PET-OMAD-S (machine-learned potential) run on indium arsenide (InAs), at 3 GPa finished: mean linear expansion coefficient α at 300 K = 2.292 ×10⁻⁶ K⁻¹, Grüneisen γ(300 K) = 0.319, Cp (300 K) = 47.30 J/(mol K), entropy (298.15 K) = 77.42 J/(mol K); vs experiment: InAs (F-43m) at ambient pressure: Grüneisen parameter 0.54 (298 K), standard entropy 75.7 J/(mol K) (single crystal, 298 K); InAs (zincblende, F-43m) at ambient pressure: linear thermal expansion coefficient 4.52 10⁻⁶/K (300 K), heat capacity 47.6 J/(mol K) (single crystal, 298 K)
PET-OMAD-S (machine-learned potential) run on InAl₂Sc (space group P4/mmm) finished: mean linear expansion coefficient α at 300 K = 17.15 ×10⁻⁶ K⁻¹, Grüneisen γ(300 K) = 1.910, Cp (300 K) = 95.24 J/(mol K), entropy (298.15 K) = 119.32 J/(mol K)
DFT-PBEsol run on Y4As3P (space group Pm-3m) finished: mean linear expansion coefficient α at 300 K = 9.666 ×10⁻⁶ K⁻¹, Grüneisen γ(300 K) = 1.466, Cp (300 K) = 190.40 J/(mol K), entropy (298.15 K) = 256.40 J/(mol K)
DFT-PBEsol run on germanium (Ge), at 6 GPa finished: mean linear expansion coefficient α at 300 K = 3.278 ×10⁻⁶ K⁻¹, Grüneisen γ(300 K) = 0.524, Cp (300 K) = 22.84 J/(mol K), entropy (298.15 K) = 31.28 J/(mol K); vs experiment: Ge (Fd-3m) at ambient pressure: Grüneisen parameter 0.72 (298 K), heat capacity 23.5 J/(mol K) (293 K), standard entropy 31.09 J/(mol K) (298.15 K, evaluated compilation); Ge (diamond, Fd-3m) at ambient pressure: linear thermal expansion coefficient 5.8 10⁻⁶/K
PET-OMAD-S (machine-learned potential) run on BaMg2SbAs (space group C2/m) finished: mean linear expansion coefficient α at 300 K = 14.78 ×10⁻⁶ K⁻¹, Grüneisen γ(300 K) = 1.338, Cp (300 K) = 120.85 J/(mol K), entropy (298.15 K) = 187.45 J/(mol K)
DFT-PBEsol run on strontium (Sr) (space group Fm3̄m) finished: mean linear expansion coefficient α at 300 K = 21.89 ×10⁻⁶ K⁻¹, Grüneisen γ(300 K) = 1.034, Cp (300 K) = 25.18 J/(mol K), entropy (298.15 K) = 52.83 J/(mol K); vs experiment: linear thermal expansion coefficient 23 10⁻⁶/K (fcc, 293 K), Grüneisen parameter 1, heat capacity 25.1 J/(mol K) (fcc), standard entropy 54.4 J/(mol K) (298 K)
DFT-PBEsol run on BiAg₂Mg₂Sb (space group P4̄m2) finished: mean linear expansion coefficient α at 300 K = 16.61 ×10⁻⁶ K⁻¹, Grüneisen γ(300 K) = 1.839, Cp (300 K) = 149.46 J/(mol K), entropy (298.15 K) = 248.52 J/(mol K)
PET-OMAD-S (machine-learned potential) run on NaCl-type potassium iodide (KI) finished: mean linear expansion coefficient α at 300 K = 38.90 ×10⁻⁶ K⁻¹, Grüneisen γ(300 K) = 1.450, Cp (300 K) = 51.86 J/(mol K), entropy (298.15 K) = 109.86 J/(mol K); vs experiment: linear thermal expansion coefficient 41 10⁻⁶/K (273 K), Grüneisen parameter 1.45 (NaCl structure, 298 K, thermodynamic), heat capacity 53 J/(mol K) (298 K), standard entropy 106.3 J/(mol K) (298.15 K, evaluated compilation)